DFT results

Task: estimate the r²SCANh result for AlCuPN3 (#9).
Answer: theoretical bandgap 3.2 eV

Q: What does MACE-MPA-0 (machine-learned potential) give for cubic perovskite HfSrS3?
A: The lowest zone-centre optic mode frequency (negative when imaginary) is -59.72 cm^-1.

Task: estimate the r2SCAN meta-GGA result for AlZrPd2 (#166).
Answer: density 8.08 g/cm³, energy above the convex hull of competing phases 17 meV atom⁻¹, cohesive energy Ec 5.21 eV per atom and N(EF) 0.71 per eV per atom

Task: estimate the PET-OMAD-S (machine-learned potential) result for Al3Cu (#221).
Answer: lowest zone-centre optic mode frequency (negative when imaginary) 100.4 cm^-1

Q: What does r2SCAN meta-GGA give for CaBeAs2 (P21/m)?
A: The formation energy per atom is -0.8 eV per atom.

Q: What does r2SCAN meta-GGA give for MoCaB4 (#191)?
A: The volume is 10 Å3/atom.

Task: estimate the r²SCAN+D4 result for BPH3F5 (#2).
Answer: density 2.16 g/cm³

Q: What does GGA-PBEsol give for ScAuSi (F-43m)?
A: The volume is 19 Å3/atom.
Experimentally, ScAuSi (P-6m2) has a volume of 17.42 Å³/atom (diffraction).

Q: What does PET-OMAD-S (machine-learned potential) give for Ti3TaSi4 (#47)?
A: The K0 is 141 GPa.

Q: What does r2SCAN meta-GGA give for PdTm2Si3 (#191)?
A: The volume is 19 Å3/atom.

Task: estimate the r²SCAN+rVV10 result for MoTiN2 (#44).
Answer: lowest zone-centre optic mode frequency (negative when imaginary) 248.2 cm^-1

Q: What does r2SCAN meta-GGA give for K2SiSe3 (#12)?
A: The density is 3.05 g/cm³, the energy above the convex hull of competing phases is -15 meV atom⁻¹ and the cohesive energy Ec is 3.46 eV per atom.

Task: estimate the PET-MAD-S 1.6 (machine-learned potential) result for VMoC2 (#160).
Answer: volume 12 Å3/atom

Task: estimate the PW91 result for LiBC (#194) (at 12 GPa).
Answer: theoretical bandgap 0.9 eV

Q: What does r2SCAN meta-GGA give for Ni3Na5O8 (#12)?
A: The density is 4.37 g/cm³, the energy above the convex hull of competing phases is 43 meV atom⁻¹ and the cohesive energy Ec is 3.97 eV per atom.

Q: What does optB86b-vdW give for Ba2BrF2 (P4mm)?
A: The maximum atomic magnetic moment μ_max is 0.06 μB, the saturation magnetization is 0.08 T and the magnitude of the spin polarisation of the Fermi-level density of states is 50 %.